First-principles data

| Crystal | Symmetry | Case | expt. | Functional | Result |
|---|---|---|---|---|---|
| SnGe₂O₆ | P312 | - | - | HSE06 | volume 9.9 Å³ per atom |
| barium germanide (BaGe₂) | P6₃mc | - | BaGe2 (orthorhombic BaSi2 type, Pnma): density 5.14 g/cm³ | r2SCAN | density 5.09 g/cm³; energy above competing phases 83 meV/atom; cohesive energy 3.81 eV/atom |
| zinc-blende GaP | F-43m | -2% biaxial strain in the (111) plane | unstrained GaP (F-43m): electronic permittivity 9.11; unstrained GaP (zinc blende, F-43m): refractive index 3.452 (at 545 nm) | PBEsol | lowest optical phonon at the zone centre (negative if imaginary) 366.0 cm⁻¹; mean electronic relative permittivity 10.46; long-wavelength refractive index (mean over directions) 3.234 |
| indium aluminum sulfide (InAlS₃) | Cm | two-dimensional structure, number of layers: 3 | - | PET-OMat-S+D3(BJ) (machine-learned potential) | cleavage energy 0.34 J/m² |